{"compound": "Mg(NH3)(H5BN)2", "space_group": "P21/c", "method": "r²SCAN+rVV10", "energy above hull [meV/atom]": 13, "cohesive energy [eV/atom]": 3.54, "density [g/cm³]": 1.13}
{"compound": "Pd2Si", "space_group": "P-62m", "method": "PBEsol, from the Fermi surface", "mean plasma frequency [eV]": 4.29, "experimental value": "plasma energy = 2.8 eV (Drude fit to optical constants)"}
{"compound": "tetragonal AgGa3As2Se2", "space_group": "#115", "method": "PET-MAD-S 1.6 (machine-learned potential)", "bulk modulus [GPa]": 58}
{"compound": "tetragonal MgCdGe2P4", "space_group": "#82", "method": "PET-OMat-S+D3(BJ) (machine-learned potential)", "remark": "without LO-TO splitting", "highest zone-center phonon frequency [cm-1]": 385}
{"compound": "triclinic C16H13ClO2S", "space_group": "#2", "method": "r²SCAN+rVV10", "mean Bader charge (C) [e]": 0.03, "mean Bader charge (H) [e]": 0.07, "mean Bader charge (O) [e]": -1.24, "mean Bader charge (S) [e]": 1.38, "mean Bader charge (Cl) [e]": -0.26}
{"compound": "Ta2AuAl", "space_group": "P4/mmm", "method": "BEEF-vdW", "volume [Å³/atom]": 17.2}
{"compound": "orthorhombic Sc5TiPt6", "space_group": "#71", "method": "DFT-r2SCAN", "density [g/cm³]": 11.4}
{"compound": "monoclinic PdAu2Sn6", "space_group": "#12", "system": "(100) slab, 15.1 Å film", "method": "vdW-DF-cx", "density of states within about 0.2 eV of the Fermi level [states/eV per atom]": 0.488}
{"compound": "monoclinic W9TeO30", "space_group": "#11", "system": "no spin", "method": "DFT-HSE06", "volume [Å³/atom]": 13.7}
{"compound": "LiSm2FeO6", "space_group": "R-3", "method": "r²SCAN+U", "remark": "4f levels left out", "energy above hull [meV/atom]": 8, "density [g/cm³]": 7.15, "net moment without 4f moments [μB per formula unit]": 0.00}
{"compound": "trigonal ZnTiWO6", "space_group": "#163", "method": "DFT-r2SCAN", "r2SCAN gap without the coupling [eV]": 3.04}
{"compound": "cubic V3Ru", "space_group": "#225", "system": "Va_V (q = 0) defect (next to 4 Ru and 4 V), 32-atom cell, Ru-rich", "method": "MS0", "remark": "doubtful: it includes the strain energy of another functional's geometry", "formation energy [eV]": 3.15}
{"compound": "orthorhombic BaCuF4", "space_group": "#36", "system": "(110) slab, F termination above Ba", "method": "DFT-r2SCAN", "moment within spheres of topmost atoms (Cu) [μB]": 0.73}
{"compound": "Ni2FeO4", "space_group": "Fd-3m", "method": "DFT-r2SCAN", "net magnetic moment [μB/atom]": 0.29}
{"compound": "KNaCoO3", "space_group": "C2/c", "method": "r²SCAN+U", "electron mass (at 2° from c) [m_e]": 1.2, "electron mass (at 2° from the normal to the bc plane) [m_e]": 2.4}
{"compound": "orthorhombic Au6InSn3", "space_group": "#36", "method": "PET-OMat-S (machine-learned potential)", "shear modulus (Hill average) [GPa]": 10.83, "Young's modulus (Hill average) [GPa]": 30.90, "Poisson's ratio (Hill average)": 0.426, "longitudinal speed of sound in a polycrystal [km/s]": 2.592, "transverse speed of sound in a polycrystal [km/s]": 0.930, "elastic Debye temperature [K]": 112.4}